First-principles data

Task: estimate the OFR2 result for delta-CuTi.
Answer: cell volume per atom 13.8 Å^3/atom
Measurements on it find a volume of 14.08 Å³/atom (diffraction).

Q: What does vdW-DF2 give for CrS (C2/c)?
A: The cell volume per atom is 18.7 Å^3/atom.
In experiments on CrS (P63/mmc), the volume is 14.81 Å³/atom (diffraction).

Task: estimate the DFT (PBEsol) result for hexagonal Pb2Co3Ba (P6/mmm, hexagonal).
Answer: cell volume per atom 19.7 Å^3/atom

Q: What does DFT (PBEsol) give for hexagonal PtCaAs (P-6m2, hexagonal)?
A: The cell volume per atom is 21.0 Å^3/atom.

Q: What does r²SCAN+rVV10 give for orthorhombic Fr2Te (Pnma, orthorhombic)?
A: The cell volume per atom is 52.0 Å^3/atom.

Task: estimate the r2SCAN meta-GGA result for orthorhombic Cu2La2O5 (Pbam, orthorhombic) (under biaxial strain of -1.2% in the (001) plane).
Answer: cell volume per atom 12.2 Å^3/atom
Experimentally, unstrained Cu2La2O5 (Pbam) has a volume of 12.44 Å³/atom (10 K, diffraction).

Q: What does DFT (PBEsol) give for β-SrCN2 (R-3m)?
A: The cell volume per atom is 16.9 Å^3/atom.
Experiment gives it a volume of 17.12 Å³/atom (293 K, diffraction).

Q: What does r2SCAN meta-GGA give for andalusite (Al2SiO5)?
A: The cell volume per atom is 10.7 Å^3/atom.
Experimentally, it has a volume of 10.69 Å³/atom (diffraction).